Crystal	Space group	expt.	Method	Result
monoclinic Sc3SbSe2	C2/c, #15	-	r2SCAN	bare intraband plasma frequency ħω_p 3.93 eV; smallest principal Drude plasma energy ħω_p 3.30 eV; energy of the lowest plasmon mode 17.71 eV; solar energy absorption of an opaque layer 55 %; light transmittance τ_v of a 10 nm layer 50 %; hyperbolic spectral bandwidth Δ(ħω) 0.00 eV
tetragonal Hf2NbSn	P4/mmm, #123	-	r2SCAN	bare intraband plasma frequency ħω_p 3.95 eV; energy of the lowest plasmon mode 18.12 eV; solar energy absorption of an opaque layer 46 %; light transmittance τ_v of a 10 nm layer 24 %; hyperbolic spectral bandwidth Δ(ħω) 0.00 eV; average imaginary part of the interband relative permittivity (800–2500 nm) 31
Ba2SrPt4Sb3	P-4m2	-	r2SCAN+rVV10	bare intraband plasma frequency ħω_p 3.26 eV; smallest principal Drude plasma energy ħω_p 2.82 eV; energy of the lowest plasmon mode 12.29 eV; solar energy absorption of an opaque layer 53 %; light transmittance τ_v of a 10 nm layer 36 %; hyperbolic spectral bandwidth Δ(ħω) 0.00 eV
orthorhombic TaNiTe5	Cmcm, #63	plasma energy 3.97 eV (single crystal, along a, Drude-Lorentz fit to polarized infrared reflectance)	r2SCAN+rVV10	bare intraband plasma frequency ħω_p 3.00 eV; smallest principal Drude plasma energy ħω_p 1.36 eV; energy of the lowest plasmon mode 18.42 eV; solar energy absorption of an opaque layer 51 %; light transmittance τ_v of a 10 nm layer 37 %; hyperbolic spectral bandwidth Δ(ħω) 0.00 eV
tetragonal La2NiPd3Sn4	P-4m2, #115	-	r2SCAN	bare intraband plasma frequency ħω_p 4.53 eV; smallest principal Drude plasma energy ħω_p 3.67 eV; energy of the lowest plasmon mode 12.47 eV; plasmonic quality factor −ε_1/ε_2 at 633 nm 0.36; solar energy absorption of an opaque layer 43 %; light transmittance τ_v of a 10 nm layer 39 %
tetragonal Ca2Ir	I4/mcm, #140	-	r2SCAN	bare intraband plasma frequency ħω_p 4.19 eV; smallest principal Drude plasma energy ħω_p 3.46 eV; energy of the lowest plasmon mode 8.90 eV; solar energy absorption of an opaque layer 48 %; light transmittance τ_v of a 10 nm layer 40 %; hyperbolic spectral bandwidth Δ(ħω) 0.00 eV
hexagonal ZrAgSi	P-6m2, #187	-	r2SCAN	bare intraband plasma frequency ħω_p 2.67 eV; smallest principal Drude plasma energy ħω_p 2.30 eV; energy of the lowest plasmon mode 4.41 eV; optical transparency window width ΔE above the plasmon 0.00 eV; solar energy absorption of an opaque layer 46 %; light transmittance τ_v of a 10 nm layer 24 %
La3Ir3Ga8	Immm	-	r2SCAN	bare intraband plasma frequency ħω_p 2.89 eV; smallest principal Drude plasma energy ħω_p 2.05 eV; energy of the lowest plasmon mode 13.65 eV; solar energy absorption of an opaque layer 45 %; light transmittance τ_v of a 10 nm layer 20 %; hyperbolic spectral bandwidth Δ(ħω) 0.00 eV
orthorhombic TiCoNiPt	Pmmm, #47	-	r2SCAN	bare intraband plasma frequency ħω_p 3.21 eV; smallest principal Drude plasma energy ħω_p 2.87 eV; energy of the lowest plasmon mode 12.10 eV; solar energy absorption of an opaque layer 37 %; light transmittance τ_v of a 10 nm layer 8 %; hyperbolic spectral bandwidth Δ(ħω) 0.00 eV
tetragonal MgAgZnAl2	I4mm, #107	-	r2SCAN	bare intraband plasma frequency ħω_p 7.16 eV; smallest principal Drude plasma energy ħω_p 5.84 eV; energy of the lowest plasmon mode 12.43 eV; plasmonic quality factor −ε_1/ε_2 at 633 nm 0.05; solar energy absorption of an opaque layer 26 %; light transmittance τ_v of a 10 nm layer 13 %
BaCuBiAs	P4/nmm	-	r2SCAN+rVV10	bare intraband plasma frequency ħω_p 5.52 eV; smallest principal Drude plasma energy ħω_p 0.80 eV; energy of the lowest plasmon mode 2.38 eV; optical transparency window width ΔE above the plasmon 0.00 eV; solar energy absorption of an opaque layer 43 %
tetragonal MgTa2Ir2	P4/mbm, #127	-	r2SCAN	bare intraband plasma frequency ħω_p 3.46 eV; smallest principal Drude plasma energy ħω_p 3.28 eV; energy of the lowest plasmon mode 15.69 eV; solar energy absorption of an opaque layer 45 %; light transmittance τ_v of a 10 nm layer 20 %; hyperbolic spectral bandwidth Δ(ħω) 0.00 eV
ScRu2Sn	P4/mmm	-	r2SCAN	bare intraband plasma frequency ħω_p 4.71 eV; smallest principal Drude plasma energy ħω_p 4.53 eV; energy of the lowest plasmon mode 14.76 eV; solar energy absorption of an opaque layer 51 %; light transmittance τ_v of a 10 nm layer 24 %; hyperbolic spectral bandwidth Δ(ħω) 0.00 eV
orthorhombic Sc3Pd4Sn4	Immm, #71	-	r2SCAN	bare intraband plasma frequency ħω_p 2.91 eV; smallest principal Drude plasma energy ħω_p 2.41 eV; energy of the lowest plasmon mode 13.25 eV; solar energy absorption of an opaque layer 47 %; light transmittance τ_v of a 10 nm layer 24 %; hyperbolic spectral bandwidth Δ(ħω) 0.00 eV
monoclinic Sc6Sb5Se	C2/m, #12	-	r2SCAN	bare intraband plasma frequency ħω_p 3.08 eV; smallest principal Drude plasma energy ħω_p 3.03 eV; energy of the lowest plasmon mode 15.99 eV; solar energy absorption of an opaque layer 58 %; light transmittance τ_v of a 10 nm layer 31 %; hyperbolic spectral bandwidth Δ(ħω) 0.00 eV
tetragonal Mg2NiPd	P4/mmm, #123	-	r2SCAN	bare intraband plasma frequency ħω_p 6.28 eV; smallest principal Drude plasma energy ħω_p 6.23 eV; energy of the lowest plasmon mode 14.29 eV; plasmonic quality factor −ε_1/ε_2 at 633 nm 0.60; solar energy absorption of an opaque layer 31 %; light transmittance τ_v of a 10 nm layer 34 %
rhombohedral BaSrIrGe	R3m, #160	-	r2SCAN+rVV10	bare intraband plasma frequency ħω_p 3.35 eV; smallest principal Drude plasma energy ħω_p 1.21 eV; energy of the lowest plasmon mode 10.82 eV; solar energy absorption of an opaque layer 50 %; light transmittance τ_v of a 10 nm layer 43 %; hyperbolic spectral bandwidth Δ(ħω) 0.00 eV
orthorhombic CoNi2Pt	Pmm2, #25	-	r2SCAN	bare intraband plasma frequency ħω_p 6.14 eV; smallest principal Drude plasma energy ħω_p 5.71 eV; plasmonic quality factor −ε_1/ε_2 at 633 nm 0.46; solar energy absorption of an opaque layer 29 %; light transmittance τ_v of a 10 nm layer 17 %; hyperbolic spectral bandwidth Δ(ħω) 0.00 eV
tetragonal Y2ScRh5Si2	P4/mbm, #127	-	r2SCAN	bare intraband plasma frequency ħω_p 3.89 eV; smallest principal Drude plasma energy ħω_p 1.59 eV; energy of the lowest plasmon mode 16.98 eV; solar energy absorption of an opaque layer 44 %; light transmittance τ_v of a 10 nm layer 37 %; hyperbolic spectral bandwidth Δ(ħω) 0.00 eV
rhombohedral LaScSb2	R-3m, #166	-	r2SCAN+rVV10	bare intraband plasma frequency ħω_p 2.02 eV; energy of the lowest plasmon mode 14.32 eV; solar energy absorption of an opaque layer 58 %; light transmittance τ_v of a 10 nm layer 33 %; hyperbolic spectral bandwidth Δ(ħω) 0.00 eV; average imaginary part of the interband relative permittivity (800–2500 nm) 11
Zr3Pd2Zn4	Cccm	-	r2SCAN	bare intraband plasma frequency ħω_p 3.75 eV; smallest principal Drude plasma energy ħω_p 2.26 eV; energy of the lowest plasmon mode 14.24 eV; plasmonic quality factor −ε_1/ε_2 at 633 nm 0.37; solar energy absorption of an opaque layer 37 %; light transmittance τ_v of a 10 nm layer 20 %
monoclinic Ag5PdTe6	C2/m, #12	-	r2SCAN+rVV10	bare intraband plasma frequency ħω_p 4.29 eV; smallest principal Drude plasma energy ħω_p 3.36 eV; energy of the lowest plasmon mode 2.74 eV; optical transparency window width ΔE above the plasmon 0.00 eV; plasmonic quality factor −ε_1/ε_2 at 633 nm 1.5; solar energy absorption of an opaque layer 31 %
tetragonal Y4ZrRh5	P4/mmm, #123	-	r2SCAN	bare intraband plasma frequency ħω_p 4.10 eV; smallest principal Drude plasma energy ħω_p 3.72 eV; energy of the lowest plasmon mode 11.26 eV; plasmonic quality factor −ε_1/ε_2 at 633 nm 0.37; solar energy absorption of an opaque layer 42 %; light transmittance τ_v of a 10 nm layer 43 %
cubic MnCoRhZn	F-43m, #216	-	r2SCAN	bare intraband plasma frequency ħω_p 3.71 eV; energy of the lowest plasmon mode 14.37 eV; solar energy absorption of an opaque layer 41 %; light transmittance τ_v of a 10 nm layer 19 %; average imaginary part of the interband relative permittivity (800–2500 nm) 35